formula & space group & case & method & remark & result & measured \\
\hline
monoclinic BaHf$_{2}$O$_{5}$ & C2/m & Hf$_{i}$ & r²SCAN with HSE06 band edges & further charges may be stable & zero-phonon line for hole capture in charge state +3 4.05 eV; Franck-Condon shift d$_{FC}$ for capture of a hole by a center of charge +3 1.31 eV; average phonon energy for hole capture in charge state +3 62 meV; lower limit of the Huang-Rhys parameter for hole capture at q = +3 21.3; classical hole capture barrier from the configuration coordinate diagram (initial charge +3) 1.43 eV; vertical emission energy for radiative hole capture by the +3 state 2.74 eV & - \\
rhombohedral ordered In$_{0.625}$Al$_{0.375}$P & R3m & - & AM05 & - & computed band gap E$_{g}$ 1.08 eV & - \\
trigonal NbVS$_{2}$Se$_{2}$ & P$\bar{3}$m1 & spins alternating (0001) planes & rVV10+SOC & - & net spin moment 0.00 Bohr magnetons per atom & - \\
orthorhombic HoCoC$_{2}$ & Amm2 & - & DFT-r2SCAN & - & u$_{rms}$(C) along a at 298 K 0.078 Å; u$_{rms}$(C) along b at 298 K 0.058 Å; rms thermal displacement of C atoms parallel to c at 298 K 0.065 Å & - \\
tetragonal La$_{2}$Ag & I4/mcm & - & DFT-r2SCAN & - & plasma frequency 3.35 eV; r.m.s. Fermi speed 3.45 ×10⁵ m/s; ρλ 16.0 ×10⁻¹⁶ Ω m²; min. plasma freq. 3.08 eV; ħω_p (max) 3.84 eV; resistivity scaling figure of merit ρλ for the best axis 12.1 ×10⁻¹⁶ Ω m² & - \\
tetragonal LiTlS & P4/nmm & H$_{i}$ & r²SCAN+rVV10 with HSE06 band edges & - & trap level E$_{t}$ − E$_{v}$ (+1/−1) 1.40 eV; trap depth E$_{c}$ − E$_{t}$ (+1/−1) 0.11 eV & - \\
tetragonal Ge & P4$_{3}$2$_{1}$2 & +1.5% biaxial strain in the (100) plane & PET-OMat-S (machine-learned potential) & - & average volume per atom 22.2 A^3/atom & unstrained Ge (P43212): volume 20.45 Å³/atom (diffraction) \\
chalcopyrite ZnGeSb$_{2}$ & - & - & r²SCAN + SOC & The undoped crystal's own electrons and holes change the coefficient by 10 μV/K or more up to 10¹⁸ per cm³ at 300 K, up to 10¹⁹ at 600 K and up to 10²⁰ at 900 K, and the second set's often at heavier doping and lower temperature too. Those values, of which some even have their sign reversed, hang on the gap, and on giving electrons and holes the same relaxation time. r2SCAN usually makes a gap too narrow. HSE06 gives these bands a gap of 0.47 eV & intrinsic Seebeck coefficient at 300 K -127 μV/K; intrinsic Seebeck coefficient at 600 K -108 μV/K; intrinsic Seebeck coefficient at 900 K -99 μV/K & - \\